Formula & Symmetry & Case & Functional & Remark & Formation energy [eV/atom] & lab value \\
\hline
LaGaO$_{3}$ & #127 & - & DFT (r2SCAN) & - & -2.94 & - \\
LaZn$_{5}$ & #191 & - & LAK & doubtful: it includes the strain energy of another functional's geometry & -0.32 & formation enthalpy = -0.325 eV per atom (at 298 K, by solution calorimetry in tin) \\
HgO & #15 & - & rev-vdW-DF2 & - & -0.39 & HgO (Pnma): formation enthalpy = -90.8 kJ/mol (298 K) \\
YCoNi$_{2}$B$_{2}$ & #65 & - & DFT (r2SCAN) & - & -0.46 & - \\
Rb$_{4}$Pb$_{3}$P$_{4}$S$_{15}$ & #1 & - & DFT (r2SCAN) & - & -0.78 & - \\
GdPd4 & I4/m & - & DFT (r2SCAN) & - & -0.62 & - \\
GaI$_{2}$Br & #14 & - & r2SCAN+D4 & - & -0.67 & - \\
Ba$_{3}$AgGaGeO$_{8}$ & #8 & - & r2SCAN+U & - & -2.22 & - \\
ZnGeF$_{6}$ & #148 & - & hybrid DFT (HSE06) & - & -2.56 & - \\
TaBeB & #187 & - & DFT-PBEsol & - & -0.71 & - \\
Au3Zn & Pmmn & - & DFT (r2SCAN) & - & -0.12 & - \\
TiAlW4 & Cmmm & 1 + 1 superlattice & vdW-DF-cx & doubtful: it includes the strain energy of another functional's geometry & -0.01 & - \\
Zn2C2Co3Ni3 & R-3m & 1 + 1 superlattice & SevenNet-0 (machine-learned potential) & - & -0.10 & - \\
FeGa$_{2}$SiO$_{6}$ & #2 & - & DFT-PBE & - & -1.86 & - \\
Cs$_{4}$PtGe$_{4}$ & #82 & - & DFT-PBE & - & -0.27 & - \\
InSeCl & #160 & - & r2SCAN+rVV10 & - & -1.00 & - \\
Y$_{2}$MgGeO$_{6}$ & #26 & - & DFT (r2SCAN) & - & -3.09 & - \\
Ba$_{7}$CaYFe & #166 & - & DFT (r2SCAN) & - & 0.06 & - \\
Y$_{3}$H$_{2}$ & #194 & - & r2SCAN+rVV10 & - & -0.47 & - \\
CuIr$_{3}$ & #221 & - & DFT-PBEsol & - & 0.23 & - \\
KCu2ClF5 & Cc & - & r2SCAN+rVV10 & - & -1.92 & - \\
Hf2VN3 & P-3m1 & - & PET-MAD-S 1.6 (machine-learned potential) & - & -1.69 & - \\
AgFeCrS$_{3}$ & #8 & - & r2SCAN+rVV10 & - & -0.62 & - \\
K$_{3}$F$_{2}$ & #164 & - & r2SCAN+rVV10 & - & -2.31 & - \\
SrTiGeO5 & C2/c & - & DFT-PBE & - & -2.60 & - \\
InAuPdSb & #156 & - & PW91 & - & -0.33 & - \\
TaSe$_{2}$Cl$_{2}$ & #2 & - & r2SCAN+rVV10 & - & -1.10 & - \\
RbAl(SeO$_{3}$)$_{2}$ & #166 & - & DFT (r2SCAN) & - & -1.69 & - \\
KBi$_{2}$O$_{3}$Cl & #183 & - & r2SCAN+rVV10 & - & -1.47 & - \\
BeB$_{2}$S$_{4}$ & #111 & - & HSEsol & - & -0.64 & - \\
Cs2NaBF6 & Fm-3m & - & DFT (r2SCAN) & - & -2.75 & - \\
KTlCl & Cmcm & - & r2SCAN+rVV10 & - & -1.43 & - \\